DFT (r2SCAN) predicts that Al5As3S3 in Pmm2 (remark: signs depend on the cell's orientation) has a piezoelectric charge constant (d$_{15}$) of -3.1 pC/N, a piezoelectric charge constant (d$_{24}$) of -7.3 pC/N, a piezoelectric charge constant (d$_{31}$) of -0.3 pC/N, a piezoelectric charge constant (d$_{32}$) of -0.4 pC/N and a piezoelectric charge constant (d$_{33}$) of 0.5 pC/N. DFT (r2SCAN) gives LaFeC2 in Cc a C46 of 4.1 GPa. DFT (r2SCAN) gives YRh$_2$Zn$_3$ in P6/mmm, No. 191 a ΔE$_f$ of -0.6 eV per atom. rev-vdW-DF2 gives P2O in Cmce a computed band gap E$_g$ of 0.0 eV. DFT (r2SCAN) gives Sr$_5$Ca in Cmmm, No. 65 a computed band gap E$_g$ of 0.0 eV. r²SCAN+rVV10 gives MoSb$_2$Se in P2$_1$/c, No. 14 a mean atomic volume of 25 Å³ per atom. DFT-PBE predicts that mullite-type Bi$_2$Ga$_4$O$_9$ has an incompressibility of 86 GPa. In experiments on it, the bulk modulus is 102 GPa (synchrotron powder XRD in diamond anvil cell). DD-r²SCANH with spin-orbit coupling gives NaSb(PO$_4$)$_2$ in C2/m, No. 12 a computed band gap E$_g$ of 6.8 eV. r²SCAN+rVV10 gives the TiTc(111) [Pm$\bar{3}$m]/YOF(0001) [R$\bar{3}$m] interface (remark: this method failed a lab check: work of separation) a separation work of 0.68 J m-2. r²SCAN+rVV10 with HSE06 band edges predicts that magnesium replacing gallium ($\mathrm{Mg_{Ga}}$) in GaPoBr in P2$_1$/c, No. 14 (at the chemical potential limit most favorable to the defect) (remark: further charges may be stable) has a formation energy for E$_F$ in the middle of the band gap of 1.53 eV. DFT (r2SCAN) gives Y3ZnIn3Ge2 in P-62m a mean Y Bader volume of 17.2 Å3, a mean Zn Bader volume of 18.3 Å3, a mean In Bader volume of 25.1 Å3 and a mean Ge Bader volume of 28.5 Å3. hybrid DFT (HSE06) predicts that Ni(SO4)2 in R3 has a largest sphere-integrated Ni moment magnitude of 1.82 μ_B and a largest sphere-integrated O moment magnitude of 0.44 μ_B. DFT (r2SCAN) predicts that Cu$_2$Au$_5$In in I4/mmm, No. 139 has a number of electrons in occupied 3d states per Cu atom of 9.8, an occupied Cu 3d band center relative to the Fermi level of -2.51 eV, a number of electrons in occupied 5d states per Au atom of 9.7, an occupied Au 5d band center relative to the Fermi level of -4.73 eV, a number of electrons in occupied 5s states per In atom of 1.4 and an occupied In 5s band center relative to the Fermi level of -6.33 eV. DFT-PBEsol gives the Ca$_4$S$_3$ (10$\bar{1}$1) surface in R$\bar{3}$m, No. 166 (d$_{slab}$ = 6.8 Å) a computed band gap E$_g$ of 0.0 eV. PET-OMat-S (machine-learned potential) gives Na$_2$HgGeSSe$_3$ in Cm, No. 8 an incompressibility of 22 GPa. r²SCAN+U predicts that Sr$_2$CrHfO$_6$ in I4/m, No. 87 has a rigidity modulus of 104 GPa, a Young's modulus E of 260 GPa, a Poisson's ratio of 0.26, a crystallographic density D$_x$ of 6.73 g cm⁻³, a bulk modulus of 177 GPa and a universal anisotropic index of 0.09. DFT (r2SCAN) gives Pd$_8$AgAs$_2$ in C2/m, No. 12 an optical absorption per unit volume of a small spherical particle in water between 400 and 700 nm of 20 μm²/μm³ and an optical absorption per unit volume of a small spherical particle in water between 700 and 1350 nm of 5.4 μm²/μm³. PET-MAD-S 1.6 (machine-learned potential) gives SnGe$_3$C$_{10}$ in R3m, No. 160 a lowest zone-center optical phonon frequency (negative if imaginary) of 43.60 cm-1. r²SCAN+rVV10 gives Ta$_3$Te$_4$Se$_2$ in P3m1, No. 156 a Ta-5d N(E$_F$) per eV per Ta atom of 0.88, a Te-5s N(E$_F$) per eV per Te atom of 0.006, a Te-5p N(E$_F$) per eV per Te atom of 0.14 and a Se-4p N(E$_F$) per eV per Se atom of 0.11. DFT (r2SCAN) predicts that Sc$_3$Pt in Pnma, No. 62 has an intensity reflection coefficient at 450 nm of 44 %, an intensity reflection coefficient at 550 nm of 53 %, an intensity reflection coefficient at 633 nm of 55 % and an intensity reflection coefficient at 650 nm of 55 %. DFT (r2SCAN) gives Nb$_5$W$_3$ in P4/mmm, No. 123 a Nb-4d N(E$_F$) per eV per Nb atom of 0.70 and a W-5d N(E$_F$) per eV per W atom of 0.73. DFT (r2SCAN) gives BaPr$_2$PdO$_5$ in P4/mbm, No. 127 (at T = 300 K) a cubic anharmonic force as a percentage of the harmonic force at classical thermal displacements of 15, a percentage contribution of four-phonon processes to the scattering of heat-carrying phonons of 13 and a percentage contribution of tunneling to thermal conductivity of 15. r²SCAN+rVV10 predicts that bilayer VSe2 has a normal stiffness of 62.2 GPa/nm and a vertical gap between the layers' outermost atomic centres of 3.08 Å. HSE12s gives YCuS$_2$ in C2/m, No. 12 (keeping the YCuSe$_2$ lattice) (remark: doubtful) a hole effective mass m$_h$* harmonically averaged over directions of 1.176 m0. r²SCAN+rVV10 gives TiSnSe$_3$ in P2$_1$/m, No. 11 an intensity reflection coefficient at 450 nm of 38 %, an intensity reflection coefficient at 550 nm of 34 %, an intensity reflection coefficient at 633 nm of 34 % and an intensity reflection coefficient at 650 nm of 35 %. hybrid DFT (HSE06) predicts that the O 1s core level of beta-Sr$_2$SiO$_4$ in P2$_1$/c, No. 14 has a binding energy with respect to the top of the valence band of 526.87 eV. DFT (r2SCAN) gives Ta49Si23 in P422 a ΔE$_f$ of -0.6 eV per atom. DFT (r2SCAN) gives YZnAsO in P4/nmm, No. 129 (at T = 300 K) a median group velocity of heat-carrying phonons along the direction of highest thermal conductivity of 2.1 km/s and a median τ of heat-carrying phonons along the κ$_{max}$ direction of 5.0 ps. DFT (r2SCAN) gives Ba3In2O5Te in Pmma (no spin) a mean atomic volume of 20 Å³ per atom. r²SCAN shifted to the HSE06 gap gives RbEuBeF$_6$ in P2$_1$/m, No. 11 a refractive index n at 55° from [100] (λ = 589 nm) of 1.42, a n (λ = 589 nm, E at 32° to c) of 1.43 and a refractive index along the b axis at 589 nm of 1.44. DFT (r2SCAN) gives Rh$_2$S$_3$ in R$\bar{3}$, No. 148 a hole effective mass m$_h$* in the (001) plane of 1.2 m0 and a hole eff. mass (c direction) of 2.4 m0. r²SCAN+rVV10 gives BaCa2SbP in P4mm (at 600 K) a cubic anharmonic force as a percentage of the harmonic force at classical thermal displacements of 28, a percentage contribution of four-phonon processes to the scattering of heat-carrying phonons of 20 and a percentage contribution of tunneling to thermal conductivity of 9.